formula; symmetry; system; theory; atomic volume [Å³ per atom]; measured
HfZrAs₄; P2₁/m; -; r²SCAN; 19.0; -
RbN3; P4/mmm; -1.5% biaxial strain in the (100) plane; r²SCAN; 19.1; -
LiBGeO₄; I-4; -; PET-MAD-S 1.6 (machine-learned potential); 10.0; volume 9.99 Å³/atom (diffraction)
InTe; P6₃/mmc; -; r²SCAN+rVV10; 35.9; InTe (Fm-3m): volume 29.22 Å³/atom (diffraction)
A15 V₃Sb; -; -; GGA-PBE; 15.0; volume 14.71 Å³/atom (diffraction)
SrLaNi₂O₆; R32; -; r²SCAN+U; 11.2; -
ZrTiC; R3m; -; r²SCAN; 15.2; -
LaY2Se3; Immm; -; PET-OMAD-S (machine-learned potential); 24.4; -